Calculated properties

Calculations on the Sc-Zr-Fe compound ScZr$_{3}$Fe$_{8}$ [No. 160] with r2SCAN meta-GGA yield an E$_{hull}$ of 0.0 meV atom⁻¹, an E$_{coh}$ of 5.07 eV atom⁻¹, a DOS at the Fermi level of 0.52 per eV per atom, a bare electronic specific heat coefficient γ of 14.9 mJ/(mol K²) and a crystallographic density D$_{x}$ of 7.15 g/cm³. With r²SCAN+U, we obtain for CaNi$_{3}$(CO$_{3}$)$_{4}$ [No. 155] a phonon entropy at 50 K of 16 J/(mol K), a phonon entropy at 100 K of 72 J/(mol K), a phonon entropy at 200 K of 202 J/(mol K), a phonon entropy at 298 K of 312 J/(mol K), a phonon entropy at 600 K of 564 J/(mol K) and a phonon entropy at 1000 K of 788 J/(mol K). With r2SCAN meta-GGA, we obtain for the Zr-Mo-In compound Zr$_{6}$MoIn [No. 148] an E$_{hull}$ of 104 meV atom⁻¹, an E$_{coh}$ of 5.34 eV atom⁻¹, a DOS at the Fermi level of 0.96 per eV per atom, a bare electronic specific heat coefficient γ of 18.16 mJ/(mol K²) and a crystallographic density D$_{x}$ of 7.17 g/cm³. Calculations on Hf2Nb2In [I4/mmm] with r2SCAN meta-GGA yield an E$_{hull}$ of 0.0 meV atom⁻¹, an E$_{coh}$ of 5.75 eV atom⁻¹, a DOS at the Fermi level of 0.81 per eV per atom, a bare electronic specific heat coefficient γ of 9.50 mJ/(mol K²), a crystallographic density D$_{x}$ of 10.77 g/cm³ and a formation energy with SOC of -0.156 eV atom⁻¹. With r2SCAN meta-GGA, we obtain for the Rh-Pt-Zn-Al compound RhPtZnAl [No. 216] an E$_{hull}$ of 41 meV atom⁻¹, an E$_{coh}$ of 4.91 eV atom⁻¹, a DOS at the Fermi level of 0.51 per eV per atom, a bare electronic specific heat coefficient γ of 4.84 mJ/(mol K²), a crystallographic density D$_{x}$ of 11.87 g/cm³ and a formation energy with SOC of -0.847 eV atom⁻¹. With r2SCAN meta-GGA, we obtain for Heusler LuPd$_{2}$In [No. 225] a heat capacity at constant volume (50 K) of 52.4 J/(mol K), a heat capacity at constant volume (100 K) of 82.8 J/(mol K), a heat capacity at constant volume (200 K) of 95.2 J/(mol K), a heat capacity at constant volume (298 K) of 97.6 J/(mol K), a heat capacity at constant volume (600 K) of 99.2 J/(mol K) and a heat capacity at constant volume (1000 K) of 99.6 J/(mol K). With PBEsol+DMFT, we obtain for the W-Cr compound WCr$_{4}$ [No. 87] a γ$_{el}$ of 9.455 mJ/(mol K²). Calculations on Ti2InC [P63/mmc] (-2.25% uniaxial strain along [0001]) with PBEsol+DMFT yield a γ$_{el}$ of 3.180 mJ/(mol K²). Calculations on the hafnium nickel arsenide HfNiAs$_{2}$ [No. 55] with PET-MAD, harmonic, on a structure that the potential relaxed and DFT didn't yield a first phononic band gap edge ratio from a machine-learned interatomic potential (upper/lower, 1 when there is no gap) of 1, a zero-point vibrational energy (ZPVE) from a machine-learning interatomic potential of 29.9 meV atom⁻¹ and a vibrational entropy at 298 K by a learned potential of 134.8 J/(mol K). With r2SCAN meta-GGA, we obtain for BaRh2Sn [Pmmn] an E$_{coh}$ of 4.52 eV atom⁻¹, a DOS at the Fermi level of 0.64 per eV per atom, a bare electronic specific heat coefficient γ of 6.00 mJ/(mol K²), a crystallographic density D$_{x}$ of 7.77 g/cm³ and a formation energy with SOC of -0.471 eV atom⁻¹. With r2SCAN meta-GGA, we obtain for ScRh4CuIn2 [P4/mmm] an E$_{hull}$ of 8 meV atom⁻¹, an E$_{coh}$ of 4.90 eV atom⁻¹, a DOS at the Fermi level of 0.40 per eV per atom, a bare electronic specific heat coefficient γ of 7.60 mJ/(mol K²) and a crystallographic density D$_{x}$ of 10.08 g/cm³. Calculations on the molybdenum vanadium telluride MoVTe$_{4}$ [No. 164] with PBEsol+DMFT yield a γ$_{el}$ of 19.824 mJ/(mol K²). With r2SCAN meta-GGA, we obtain for CaCuGe$_{2}$O$_{6}$ [No. 14] a phonon entropy at 50 K of 10 J/(mol K), a phonon entropy at 100 K of 45 J/(mol K), a phonon entropy at 200 K of 122 J/(mol K), a phonon entropy at 298 K of 189 J/(mol K), a phonon entropy at 600 K of 336 J/(mol K) and a phonon entropy at 1000 K of 457 J/(mol K). Calculations on ordered Mg$_{0.625}$Zn$_{0.375}$ [No. 140] with r2SCAN meta-GGA yield an E$_{hull}$ of 45 meV atom⁻¹, an E$_{coh}$ of 1.67 eV atom⁻¹, a DOS at the Fermi level of 0.38 per eV per atom, a bare electronic specific heat coefficient γ of 0.89 mJ/(mol K²) and a crystallographic density D$_{x}$ of 3.42 g/cm³. With r2SCAN meta-GGA, we obtain for the Ni-Rh-Sn compound NiRhSn$_{4}$ [No. 123] an E$_{hull}$ of 0.0 meV atom⁻¹, an E$_{coh}$ of 4.13 eV atom⁻¹, a DOS at the Fermi level of 0.38 per eV per atom, a bare electronic specific heat coefficient γ of 5.34 mJ/(mol K²), a crystallographic density D$_{x}$ of 8.54 g/cm³ and a formation energy with SOC of -0.272 eV atom⁻¹. Calculations on zincblende BeS [No. 216] with r2SCAN meta-GGA yield a phonon entropy at 50 K of 0.6 J/(mol K), a phonon entropy at 100 K of 4.6 J/(mol K), a phonon entropy at 200 K of 17.0 J/(mol K), a phonon entropy at 298 K of 29.6 J/(mol K), a phonon entropy at 600 K of 58.6 J/(mol K) and a phonon entropy at 1000 K of 82.8 J/(mol K). As measured, BeS (F-43m) has a standard entropy of 34 J/(mol K) (cubic). Calculations on Lu5Si3O [I4/mcm] with r2SCAN meta-GGA yield an E$_{hull}$ of 34 meV atom⁻¹, an E$_{coh}$ of 5.60 eV atom⁻¹, a DOS at the Fermi level of 0.49 per eV per atom, a bare electronic specific heat coefficient γ of 10.35 mJ/(mol K²) and a crystallographic density D$_{x}$ of 8.85 g/cm³. With PBEsol+DMFT, we obtain for Ti3Co2Ir3 [P-62m] (-3.6% uniaxial strain along [0001]) a γ$_{el}$ of 23.000 mJ/(mol K²). With PBEsol+DMFT, we obtain for the Ir-Pt-Mn compound Ir$_{2}$PtMn [No. 47] (in the Co$_{2}$PtMn lattice) a γ$_{el}$ of 11.580 mJ/(mol K²). With PBEsol+DMFT, we obtain for the Co-Pd-Al compound Co$_{5}$PdAl$_{6}$ [No. 65] (+1% [010] uniaxial strain) a γ$_{el}$ of 31.68 mJ/(mol K²). With r²SCAN, quasi-harmonic to first order, at constant pressure, with the electrons' part, if any, we obtain for monoclinic HfO$_{2}$ [No. 14] a C$_{p}$(300 K) from r2SCAN of 57.0 J/(mol K). In the lab, HfO2 (P21/c) shows a heat capacity of 60.3 J/(mol K) (298.15 K, evaluated compilation). Calculations on the Mo-Al compound Mo$_{2}$Al$_{3}$ [No. 43] (in the Nb$_{2}$Al$_{3}$ lattice) with PBEsol+DMFT yield a γ$_{el}$ of 9.820 mJ/(mol K²). Calculations on the hafnium cobalt nickel silicide HfCoNiSi$_{3}$ [No. 160] with PBEsol+DMFT yield a γ$_{el}$ of 4.920 mJ/(mol K²). Calculations on Na3BO3 [P21/c] with r2SCAN meta-GGA yield a phonon entropy at 50 K of 7.7 J/(mol K), a phonon entropy at 100 K of 35.7 J/(mol K), a phonon entropy at 200 K of 95.2 J/(mol K), a phonon entropy at 298 K of 142.8 J/(mol K), a phonon entropy at 600 K of 243.6 J/(mol K) and a phonon entropy at 1000 K of 326.2 J/(mol K).